## CuHgSeBr (Pmma)
r2SCAN+rVV10 results
elastic tensor component C11: 47.1 GPa
elastic tensor component C12: 35.9 GPa
elastic tensor component C13: 29.6 GPa
elastic tensor component C22: 63.9 GPa
elastic tensor component C23: 29.3 GPa
elastic tensor component C33: 43.3 GPa

## UOBr (R-3m, No. 166)
r2SCAN+rVV10 results
cell volume per atom: 22.4 Å³ per atom

## CaPdCl5 (C2/c)
SevenNet-0 (machine-learned potential) results
remark: without LO-TO splitting
highest Γ-point phonon frequency: 352 cm-1

## NiAl (P2_13, No. 198)
OFR2 results
cell volume per atom: 11.9 Å³ per atom
measured: NiAl (Pm-3m): volume 11.96 Å³/atom (diffraction)

## YSc3P4 (Cmmm, No. 65)
r²SCAN results
elastic tensor component C11: 184 GPa
elastic tensor component C12: 37.6 GPa
elastic tensor component C13: 73.4 GPa
elastic tensor component C22: 220 GPa
elastic tensor component C23: 37.5 GPa
elastic tensor component C33: 184 GPa

## BiSe2 (C2/m, No. 12), F at the Se position (F_Se), Wyckoff 4i, at 0.35 0 0.39 in direct coordinates
r2SCAN+rVV10 with HSE06 band edges results
donor level (+1/0) above Ev: 1.03 eV
donor level (+1/0) below Ec: 0.00 eV

## NaIn5S8 (F-43m, No. 216)
HSE06 results
calculated smallest direct gap: 1.40 eV
calculated band gap with SOC: 1.36 eV
measured: NaIn5S8 (alloy, Fd-3m): band gap 2.4 eV (optical gap); NaIn5S8 (phase not stated): band gap 2.4 eV

## C12H28NiP2Se4 (P2_1/c, No. 14), P = 6 GPa
r²SCAN results
remark: doubtful
hole eff. mass (directional harmonic avg.): 7.520 mₑ

## Cs2CaMn2Te4 (C2/m, No. 12)
r²SCAN results
cell volume per atom: 37.3 Å³ per atom

## Zr3NbCN3 (Amm2, No. 38)
PBEsol results
θD from elastic constants: 697.0 K

## Mo3Al8 (C2/m, No. 12), vacancy-mediated Al self-diffusion, path: the easiest
r2SCAN on a learned potential's paths results
migration barrier: 0.74 eV

## MgPdPt4Sb (P4/mmm, No. 123)
PBEsol+SOC results
Drude plasma frequency in the a direction: 4.2 eV
c-axis plasma frequency: 4.2 eV